Calculated properties

Compound; Symmetry; Case; Method; Volume [Å³/atom]; lab value
Ca2MgRh2In3; Cm; -; r²SCAN; 22.2; -
CuSbTe; Pnma; -; r²SCAN; 28.4; -
Ba2Y2S5; P2/m; -; r²SCAN; 28.0; -
La8PbBi5; I-4; -; r2SCAN+rVV10; 34.3; -
CrMoIr8; P4/m; -; r²SCAN; 14.2; -
CaCoP; C2/m; -; r²SCAN; 18.3; -
C14H14Cl2N2O4Pt; C2/c; under an applied pressure of 1.5 GPa; HSE06+D3; 10.0; C14H14Cl2N2O4Pt (C2/c) at ambient pressure: volume = 10.99 Å³/atom (150 K, diffraction)
Ga5PAs3Sb; R3m; uniaxially strained by +0.75% along [11-20]; HISS; 23.1; -